Calculated properties

| Formula | Space group | Case | Functional | Result | measured |
|---|---|---|---|---|---|
| Al4CON2 | I-42m, no. 121 | at 600 K | r2SCAN meta-GGA | lattice thermal conductivity 37 W/(m K); isotopically pure lattice thermal conductivity 37 W/(m K); lattice thermal conductivity in 100 nm grains 26 W/(m K); lattice thermal diffusivity 11 mm²/s; isochoric heat capacity 3.36 MJ/(m³ K); heat capacity weighted anharmonic linewidth percent of frequency 0.86 | - |
| EuCl2 | Pnma | at 300 K | r2SCAN+rVV10 | lattice thermal conductivity 0.85 W/(m K); isotopically pure lattice thermal conductivity 0.85 W/(m K); lattice thermal conductivity in 100 nm grains 0.74 W/(m K); lattice thermal diffusivity 0.52 mm²/s; isochoric heat capacity 1.62 MJ/(m³ K); heat capacity weighted anharmonic linewidth percent of frequency 5.4 | - |
| NaDyS2 | R-3m, no. 166 | at 300 K | r2SCAN meta-GGA | lattice thermal conductivity 4.2 W/(m K); isotopically pure lattice thermal conductivity 4.2 W/(m K); lattice thermal conductivity in 100 nm grains 3.0 W/(m K); lattice thermal diffusivity 2.5 mm²/s; isochoric heat capacity 1.71 MJ/(m³ K); heat capacity weighted anharmonic linewidth percent of frequency 2.1 | - |
| Na5GdMo4O16 | I4_1/a, no. 88 | at 300 K | r2SCAN meta-GGA | lattice thermal conductivity (a) 1.4 W/(m K); lattice thermal conductivity (b) 1.4 W/(m K); lattice thermal conductivity (c) 1.3 W/(m K) | - |
| Al2(CN2)3 | R-3c | at 300 K | r2SCAN meta-GGA | lattice thermal conductivity (a) 12 W/(m K); lattice thermal conductivity (b) 12 W/(m K); lattice thermal conductivity (c) 18 W/(m K) | - |
| ZnScAlO4 | Imma, no. 74 | at 300 K | r2SCAN meta-GGA | lattice thermal conductivity 15 W/(m K); isotopically pure lattice thermal conductivity 15 W/(m K); lattice thermal conductivity in 100 nm grains 8.1 W/(m K); lattice thermal diffusivity 5.3 mm²/s; isochoric heat capacity 2.85 MJ/(m³ K); heat capacity weighted anharmonic linewidth percent of frequency 1.7 | - |
| Na2Ti3O7 | P21/m | at 300 K | r2SCAN meta-GGA | lattice thermal conductivity 2.0 W/(m K); isotopically pure lattice thermal conductivity 2.0 W/(m K); lattice thermal conductivity in 100 nm grains 1.8 W/(m K); lattice thermal diffusivity 0.75 mm²/s; isochoric heat capacity 2.64 MJ/(m³ K); heat capacity weighted anharmonic linewidth percent of frequency 6.8 | - |
| Ba2FeRuO6 | Fm-3m, no. 225 | at 600 K | r2SCAN+U | lattice thermal conductivity 3.0 W/(m K); isotopically pure lattice thermal conductivity 3.0 W/(m K); lattice thermal conductivity in 100 nm grains 2.6 W/(m K); lattice thermal diffusivity 1.0 mm²/s; isochoric heat capacity 3.04 MJ/(m³ K); heat capacity weighted anharmonic linewidth percent of frequency 6.2 | - |
| Ca2Pt3O8 | R-3m, no. 166 | at 600 K | r2SCAN meta-GGA | lattice thermal conductivity (a) 14 W/(m K); lattice thermal conductivity (b) 14 W/(m K); lattice thermal conductivity (c) 6.8 W/(m K) | - |
| ThTe2I2 | C2/m, no. 12 | at 300 K | r2SCAN+rVV10 | lattice thermal conductivity 0.82 W/(m K); isotopically pure lattice thermal conductivity 0.83 W/(m K); lattice thermal conductivity in 100 nm grains 0.59 W/(m K); lattice thermal diffusivity 0.81 mm²/s; isochoric heat capacity 1.01 MJ/(m³ K); heat capacity weighted anharmonic linewidth percent of frequency 2.2 | - |
| Hg3AsSe4I | P6_3mc, no. 186 | at 300 K | r2SCAN+rVV10 | lattice thermal conductivity (a) 0.52 W/(m K); lattice thermal conductivity (b) 0.52 W/(m K); lattice thermal conductivity (c) 0.26 W/(m K) | - |
| marcasite-type NiSe2 | Pnnm | at 300 K | r2SCAN meta-GGA | lattice thermal conductivity (a) 9.8 W/(m K); lattice thermal conductivity (b) 10 W/(m K); lattice thermal conductivity (c) 12 W/(m K) | - |
| CsSr2Cl5 | Immm, no. 71 | at 300 K | r2SCAN+rVV10 | lattice thermal conductivity 1.0 W/(m K); isotopically pure lattice thermal conductivity 1.0 W/(m K); lattice thermal conductivity in 100 nm grains 0.90 W/(m K); lattice thermal diffusivity 0.79 mm²/s; isochoric heat capacity 1.30 MJ/(m³ K); heat capacity weighted anharmonic linewidth percent of frequency 3.9 | - |
| Ba2YInO5 | Cmc2_1, no. 36 | at 300 K | r2SCAN meta-GGA | lattice thermal conductivity (a) 3.9 W/(m K); lattice thermal conductivity (b) 1.8 W/(m K); lattice thermal conductivity (c) 1.6 W/(m K) | - |
| Sr4MgFe2O6S2 | P-4m2, no. 115 | at 300 K | r2SCAN meta-GGA | lattice thermal conductivity (a) 5.7 W/(m K); lattice thermal conductivity (b) 5.7 W/(m K); lattice thermal conductivity (c) 2.3 W/(m K) | - |
| Zn2NI | Pnma, no. 62 | at 300 K | r2SCAN meta-GGA | lattice thermal conductivity 1.6 W/(m K); isotopically pure lattice thermal conductivity 1.8 W/(m K); lattice thermal conductivity in 100 nm grains 1.5 W/(m K); lattice thermal diffusivity 0.92 mm²/s; isochoric heat capacity 1.78 MJ/(m³ K); heat capacity weighted anharmonic linewidth percent of frequency 5.2 | - |
| cesium nickel chloride (CsNiCl3) | P6_3/mmc, no. 194 | at 300 K | r2SCAN+U+rVV10 | lattice thermal conductivity (a) 0.96 W/(m K); lattice thermal conductivity (b) 0.96 W/(m K); lattice thermal conductivity (c) 3.9 W/(m K) | - |
| CaCu2O4 | Pmna, no. 53 | at 300 K | r2SCAN meta-GGA | lattice thermal conductivity (a) 13 W/(m K); lattice thermal conductivity (b) 4.6 W/(m K); lattice thermal conductivity (c) 9.2 W/(m K) | - |
| Ca5Al2Sb6 | Pbam, no. 55 | at 300 K | r2SCAN+rVV10 | lattice thermal conductivity 1.9 W/(m K); isotopically pure lattice thermal conductivity 2.0 W/(m K); lattice thermal conductivity in 100 nm grains 1.4 W/(m K); lattice thermal diffusivity 1.4 mm²/s; isochoric heat capacity 1.36 MJ/(m³ K); heat capacity weighted anharmonic linewidth percent of frequency 1.6 | thermal conductivity 1.5 W/(m K) (polycrystal, 305 K, less the electrons' part) |
| RuAsP | Pmn2_1, no. 31 | at 300 K | r2SCAN meta-GGA | lattice thermal conductivity (a) 34 W/(m K); lattice thermal conductivity (b) 30 W/(m K); lattice thermal conductivity (c) 33 W/(m K) | - |
| AgCuFe2O4 | P-6m2, no. 187 | at 300 K | r2SCAN+U | lattice thermal conductivity 19 W/(m K); isotopically pure lattice thermal conductivity 19 W/(m K); lattice thermal conductivity in 100 nm grains 11 W/(m K); lattice thermal diffusivity 6.9 mm²/s; isochoric heat capacity 2.78 MJ/(m³ K); heat capacity weighted anharmonic linewidth percent of frequency 2.0 | - |
| ZnAlAsSe | R3m, no. 160 | at 600 K | r2SCAN meta-GGA | lattice thermal conductivity 8.1 W/(m K); isotopically pure lattice thermal conductivity 8.2 W/(m K); lattice thermal conductivity in 100 nm grains 4.9 W/(m K); lattice thermal diffusivity 4.6 mm²/s; isochoric heat capacity 1.78 MJ/(m³ K); heat capacity weighted anharmonic linewidth percent of frequency 1.8 | - |
| CaMgSnO4 | Imma, no. 74 | at 300 K | r2SCAN meta-GGA | lattice thermal conductivity 7.9 W/(m K); isotopically pure lattice thermal conductivity 8.0 W/(m K); lattice thermal conductivity in 100 nm grains 5.4 W/(m K); lattice thermal diffusivity 3.2 mm²/s; isochoric heat capacity 2.46 MJ/(m³ K); heat capacity weighted anharmonic linewidth percent of frequency 2.0 | - |
| BiInS | C2/m, no. 12 | at 300 K | r2SCAN+rVV10 | lattice thermal conductivity 3.1 W/(m K); isotopically pure lattice thermal conductivity 3.1 W/(m K); lattice thermal conductivity in 100 nm grains 2.0 W/(m K); lattice thermal diffusivity 2.3 mm²/s; isochoric heat capacity 1.32 MJ/(m³ K); heat capacity weighted anharmonic linewidth percent of frequency 1.5 | - |